Reported measurements

CdH6C2O7 (P-1, 32 atoms per cell, 100 K, diffraction) by measurement -> unit cell volume 309 Å³
Na2Al2Si3H4O12 (Fdd2, 184 atoms per cell, diffraction) by measurement -> unit cell volume 2250 Å³
UTeAs (I4/mmm, Z = 4, powder, X-ray diffraction) by measurement -> unit cell volume 297 Å³
Nb3Ir (A15, Pm-3n, Z = 2, 298 K) by measurement -> unit cell volume 135 Å³
Mo15S19 (P63/m, 68 atoms per cell, diffraction) by measurement -> unit cell volume 1390 Å³
RhF3 (P321, Z = 3, diffraction) by measurement -> unit cell volume 140 Å³
CoPt3 (L1_2, Pm-3m, Z = 1) by measurement -> unit cell volume 57 Å³
Sr2B5ClO9 (Pnn2, 68 atoms per cell, diffraction) by measurement -> unit cell volume 837 Å³